Simulation summary

Within DFT (PBE), Ti2Ni3S2 [R-3m] is found to have a calculated band-gap energy of 0.00 eV.
Within HSEsol, Al2LiTe3I [Cm] is found to have a calculated band-gap energy of 2.65 eV.
AlLi4RbO4 [C2221] was studied in DFT (r2SCAN), where its calculated band-gap energy equals 5.12 eV.
Within DFT (LDA), TaWSi4 [P4/mmm] is found to have a calculated band-gap energy of 0.00 eV.
Within hybrid DFT (HSE06), WBa2Li2O6 [R-3m] is found to have a calculated band-gap energy of 4.53 eV.
Within HSE06@PBE, MgTe [Fm-3m] is found to have a calculated band-gap energy of 1.07 eV. When MgTe (phase not stated) is measured, the band gap is 3.5 eV (approximate value).
Within hybrid DFT (HSE06), MoCaSrBaO6 [F-43m] is found to have a calculated band-gap energy of 3.52 eV.
zinc-blende CdSe [F-43m] ((001) in-plane biaxial strain of +1.6%) was studied in GW (G0W0 from PBE), where its calculated band-gap energy equals 1.16 eV. When unstrained CdSe (sphalerite, F-43m) is measured, the band gap is 1.7 eV (300 K, direct).
Within hybrid DFT (HSE06), PbAl2Te4 [I422] is found to have a calculated band-gap energy of 1.45 eV.
Within DFT (PBE), VHfCSi [P4/mmm] is found to have a calculated band-gap energy of 0.00 eV.
Within hybrid DFT (HSE06), Cs3SbTe4 [I-43m] is found to have a calculated band-gap energy of 1.54 eV.
ZnCd2Te3 [I-4m2] was studied in RPBE, where its calculated band-gap energy equals 0.70 eV.
Within DD-RSH-CAM with spin-orbit coupling, Li5CuSe3 [Imm2] is found to have a calculated band-gap energy of 4.02 eV.
ZnSc2CaN [P4/mmm] was studied in DFT (r2SCAN), where its calculated band-gap energy equals 0.00 eV.
Rb2AgAuI6 [C2/m] was studied in hybrid DFT (HSE06), where its calculated band-gap energy equals 1.30 eV.
Within DFT (LDA), AlTi [P-3m1] (superlattice period 4 + 4) is found to have a calculated band-gap energy of 0.00 eV. In experiments on AlTi (P4/mmm), the band gap is 0 eV (metallic, no gap).
Within WC, rock-salt BaTe [Fm-3m] (+2% biaxial strain in (001), no Poisson relaxation) is found to have a calculated band-gap energy of 1.43 eV.
Hf3Sc4O12 [R3] was studied in hybrid DFT (HSE06), where its calculated band-gap energy equals 6.00 eV.
SnNaS [P-3m1] was studied in r2SCAN+rVV10, where its calculated band-gap energy equals 0.00 eV.
AgScCr2O8·2H2O [P-1] was studied in hybrid DFT (HSE06), where its calculated band-gap energy equals 2.70 eV.
CdCeF6 [P42/m] was studied in hybrid DFT (HSE06), where its calculated band-gap energy equals 4.45 eV.
Within DFT (PBE), TlHg2AuRa4 [P4/mmm] is found to have a calculated band-gap energy of 0.00 eV.
Within DFT (r2SCAN), Al5Mo3 [P4/mmm] is found to have a calculated band-gap energy of 0.00 eV.
Within DFT (r2SCAN), monoclinic TlGaSe2 [C2/c] is found to have a calculated band-gap energy of 1.72 eV. In the lab, it shows a band gap of 1.93 eV.
The (001) surface of HfTiO4 [P2/c] (5.1 Å film) was studied in revPBE, where its calculated band-gap energy equals 2.76 eV. Experiment gives HfTiO4 (orthorhombic, Pbcn) an optical gap of 3.42 eV (film, as deposited, indirect allowed transition, XPS Hf:Ti 0.48:0.52, optical absorption).
Within hybrid DFT (HSE06), Au5Rb7O2 [Immm] is found to have a calculated band-gap energy of 1.61 eV.
AlB2N3 [I-4m2] (+0.5% biaxial strain in the (100) plane) was studied in GLLB-SC, where its calculated band-gap energy equals 5.39 eV.
Within hybrid DFT (HSE06), NbO2F [Cc] is found to have a calculated band-gap energy of 3.82 eV. Experiment gives NbO2F (alloy, Pm-3m) a band gap of 3.2 eV.
Within HSE06@PBE, Au4O3S3 [C2] ((001) in-plane biaxial strain of +3%) is found to have a calculated band-gap energy of 1.05 eV.
Within GW (G0W0 from PBE), rock-salt AgCl [Fm-3m] (under 4 GPa) is found to have a calculated band-gap energy of 2.06 eV. As measured, AgCl (Fm-3m) at ambient pressure has a band gap of 3.2 eV (298 K).
MgO [Fm-3m] ((111) in-plane biaxial strain of +1%) was studied in GW (G0W0 from PBE), where its calculated band-gap energy equals 6.91 eV. In the lab, unstrained MgO (Fm-3m) shows a band gap of 7.8 eV (direct).
GaIrReNb [F-43m] was studied in DFT (r2SCAN), where its calculated band-gap energy equals 0.00 eV.